Simulation summary

Experiment gives TeO2 (alpha, tetragonal paratellurite, P41212) an electronic permittivity of 5.38 (single crystal, along c, 300 K, FT-IR reflectance).
Task: estimate the r²SCAN result for tellurium(IV) oxide in P2₁/c.
Answer: electronic permittivity by r2SCAN 4.50

Task: estimate the r²SCAN result for Sc₂PtSn₂ in Immm.
Answer: density 7.93 g/cm³, energy above competing phases 284 meV/atom, cohesive energy 4.71 eV/atom and states at Fermi level 0.70 per eV per atom

Task: estimate the GGA-PBEsol result for a Co-on-Au substitution (Co(Au)) in LiAuO₂ in C2/c (12.5% Co-doped).
Answer: net spin moment of the cell 2 μB and largest spin moment on one atom 1.503 μB

Q: What does LDA give for ScY₂GaN₄ in R3̄m?
A: The calculated smallest direct gap is 1.319 eV.